Calculated properties

Calculations on Fe₈Au in Immm (AFM, alternating (001) planes) with GGA-PBEsol (remark: doubtful: the cells may differ in a second way, such as a distortion that only some of them made, so their differences needn't come from the stated change) yield a cell volume per atom of 11.0 Å³/atom. Calculations on CsMn2TeF3 in I-4m2 with r2SCAN meta-GGA yield a cell volume per atom of 20.6 Å³/atom. With r2SCAN meta-GGA, we obtain for CaZn2F6 in P-31m a cell volume per atom of 12.9 Å³/atom. Calculations on Sr₂CdO₂Br₂ in C2/m with GGA-PBEsol yield a cell volume per atom of 22.5 Å³/atom. With SevenNet-0 (machine-learned potential), we obtain for BC₂V₆ in R3̄ (+0.5% biaxial strain parallel to (0001)) a cell volume per atom of 11.2 Å³/atom. Calculations on RaSnAs₂ in I4/mcm with r²SCAN+rVV10 yield a cell volume per atom of 29.7 Å³/atom. With WC, we obtain for AuSn4InSb4 in P2 (at 1.5 GPa) a cell volume per atom of 26.4 Å³/atom. With mBEEF, we obtain for Sc3Au2Cu in P4/mmm a cell volume per atom of 18.6 Å³/atom. Calculations on InSb in P42/mnm with mBEEF yield a cell volume per atom of 37.1 Å³/atom. When InSb (F-43m) is measured, the volume is 34.12 Å³/atom (diffraction). Calculations on In₃Ga₂P₃Sb₂ in R3m with r2SCAN meta-GGA yield a cell volume per atom of 27.0 Å³/atom. Calculations on NaCl-type BaO with HSE06 hybrid DFT yield a cell volume per atom of 21.2 Å³/atom. Calculations on SiGe3O8 in C2/m with GGA-PBEsol yield a cell volume per atom of 9.0 Å³/atom.